1. IrRuO4 (I4_1md, tetragonal), (110) face, 11.2-Å-thick slab: PBEsol+DMFT Sommerfeld parameter γ 12.654 mJ/(mol K²)
2. InTi4, (010)-oriented film, thickness ≈ 8 Å, indexed as {001} in the underlying tetragonal cell, Al substituted for the outermost In: PBEsol+DMFT Sommerfeld parameter γ 36.240 mJ/(mol K²)
3. Ga7CuCa2 (P4mm, tetragonal): r²SCAN ΔE_hull 0.0 meV/atom, cohesive energy per atom 3.23 eV/atom, density of states at the Fermi level 0.20 per eV per atom, γ_bare 4.7 mJ/(mol K²), calculated density 5.55 g/cm3
4. Gd3La13O24 (C2, monoclinic): r²SCAN 50 K vibrational entropy 80 J/(mol K), 100 K vibrational entropy 276 J/(mol K), 200 K vibrational entropy 684 J/(mol K), 298 K vibrational entropy 1008 J/(mol K), 600 K vibrational entropy 1648 J/(mol K), 1000 K vibrational entropy 2144 J/(mol K)
5. Ta2NbMoB4 (Amm2): r²SCAN ΔE_hull 2 meV/atom, cohesive energy per atom 7.38 eV/atom, density of states at the Fermi level 0.28 per eV per atom, γ_bare 5.36 mJ/(mol K²), calculated density 11.18 g/cm3, formation energy per atom including spin-orbit coupling -0.788 eV/atom
6. Mg8CuAg7Sb8 (C2), temperature: 300: self-consistent phonons (a learned potential corrected by r2SCAN+rVV10, on DFT's structure as the potential relaxed it when warm) vibrational free energy F_vib at T = 300 K (SCPH, r²SCAN-corrected ML potential) -45.0 meV/atom, vibrational entropy at 300 K by SCPH in a potential corrected to r2SCAN 972 J/(mol K), lowest temperature of dynamical stability from SCPH with an r2SCAN-corrected MLIP 0.0 K, anharmonicity measure σ^A at 300 K without zero-point motion (SCPH, r2SCAN-corrected potential) 0.31
7. SnTi3O8 (C222, orthorhombic): PET-OMAD-S (machine-learned potential) orientation-averaged linear thermal expansion coefficient α_L(300 K) 3.632 ×10⁻⁶ K⁻¹, overall Grueneisen parameter (T = 300 K) 0.716, Cp (300 K) 226.3 J/(mol K), entropy at 298.15 K 216.7 J/(mol K)
8. D019 Fe3Ge (P63/mmc), -1.2% biaxial strain in the (0001) plane: PBEsol+DMFT Sommerfeld parameter γ 88.16 mJ/(mol K²)
9. RbTbS2 (R-3m): r2SCAN+rVV10 50 K vibrational entropy 18.4 J/(mol K), 100 K vibrational entropy 52.4 J/(mol K), 200 K vibrational entropy 106.4 J/(mol K), 298 K vibrational entropy 143.2 J/(mol K), 600 K vibrational entropy 210.8 J/(mol K), 1000 K vibrational entropy 261.2 J/(mol K)
10. CuSn with Pt on 2 of 10 Cu sites: r²SCAN relative volume of formation -4.77 %, formation enthalpy -0.190 eV/atom, energy above the convex hull of competing phases -0.0024 eV/atom
11. YTiSbO6 (P312): r²SCAN 50 K vibrational entropy 9.0 J/(mol K), 100 K vibrational entropy 36.0 J/(mol K), 200 K vibrational entropy 100.8 J/(mol K), 298 K vibrational entropy 160.2 J/(mol K), 600 K vibrational entropy 293.4 J/(mol K), 1000 K vibrational entropy 402.3 J/(mol K)
12. YCr2Ga2 (I4/mmm): PBEsol+DMFT Sommerfeld parameter γ 27.395 mJ/(mol K²)
13. Pt4Ni3Co (I4/mmm, tetragonal): PBEsol+DMFT Sommerfeld parameter γ 73.152 mJ/(mol K²)
14. Sn4PdRhBa2 (Amm2, orthorhombic): r²SCAN ΔE_hull 0.0 meV/atom, cohesive energy per atom 4.06 eV/atom, density of states at the Fermi level 0.42 per eV per atom, γ_bare 7.92 mJ/(mol K²), calculated density 7.29 g/cm3, formation energy per atom including spin-orbit coupling -0.721 eV/atom
15. RuFeY2O7 (Imma, orthorhombic): r2SCAN+U 50 K vibrational entropy 12 J/(mol K), 100 K vibrational entropy 50 J/(mol K), 200 K vibrational entropy 138 J/(mol K), 298 K vibrational entropy 214 J/(mol K), 600 K vibrational entropy 381 J/(mol K), 1000 K vibrational entropy 515 J/(mol K)
16. Zn3Mg3La2Ge3 (P-62m, hexagonal): r²SCAN ΔE_hull 0.0 meV/atom, cohesive energy per atom 3.26 eV/atom, density of states at the Fermi level 0.08 per eV per atom, γ_bare 2.1 mJ/(mol K²), calculated density 5.57 g/cm3
17. PtSr2As3 (Fmmm, orthorhombic): r2SCAN+rVV10 ΔE_hull 101 meV/atom, cohesive energy per atom 4.18 eV/atom, density of states at the Fermi level 0.32 per eV per atom, γ_bare 4.56 mJ/(mol K²), calculated density 6.72 g/cm3, formation energy per atom including spin-orbit coupling -0.974 eV/atom
18. PtLaP (P-6m2, hexagonal): r²SCAN ΔE_hull 0.0 meV/atom, cohesive energy per atom 5.88 eV/atom, density of states at the Fermi level 0.40 per eV per atom, γ_bare 2.85 mJ/(mol K²), calculated density 9.52 g/cm3, formation energy per atom including spin-orbit coupling -1.533 eV/atom
19. Zn7Mn (Fm-3m, cubic): r²SCAN ΔE_hull 12 meV/atom, cohesive energy per atom 1.73 eV/atom, density of states at the Fermi level 0.28 per eV per atom, γ_bare 5.20 mJ/(mol K²), calculated density 7.64 g/cm3
20. chalcopyrite CdSiAs2 (I-42d): r2SCAN+rVV10, quasi-harmonic to first order, at constant pressure, with the electrons' part, if any r2SCAN isobaric heat capacity at 300 K 91.2 J/(mol K)
21. TaSiAs (P4/nmm, tetragonal): r²SCAN ΔE_hull 0.0 meV/atom, cohesive energy per atom 5.71 eV/atom, density of states at the Fermi level 0.24 per eV per atom, γ_bare 1.71 mJ/(mol K²), calculated density 9.77 g/cm3, formation energy per atom including spin-orbit coupling -0.543 eV/atom
22. Bi2ZnMgBa (P3m1, trigonal): r2SCAN+rVV10 ΔE_hull 51 meV/atom, cohesive energy per atom 2.77 eV/atom, density of states at the Fermi level 0.005 per eV per atom, γ_bare 0.060 mJ/(mol K²), calculated density 6.68 g/cm3, formation energy per atom including spin-orbit coupling -0.593 eV/atom
23. GaAgSc (P6_3/mmc, hexagonal): r²SCAN ΔE_hull 28 meV/atom, cohesive energy per atom 3.69 eV/atom, density of states at the Fermi level 0.59 per eV per atom, γ_bare 4.14 mJ/(mol K²), calculated density 6.70 g/cm3
24. half-Heusler magnesium silver antimonide (MgAgSb): PET-OMAD-S (machine-learned potential) orientation-averaged linear thermal expansion coefficient α_L(300 K) 19.87 ×10⁻⁶ K⁻¹, overall Grueneisen parameter (T = 300 K) 2.084, Cp (300 K) 74.79 J/(mol K), entropy at 298.15 K 121.65 J/(mol K); vs lab value: linear thermal expansion coefficient = 21 10⁻⁶/K (300 to 693 K, high-temperature powder X-ray diffraction)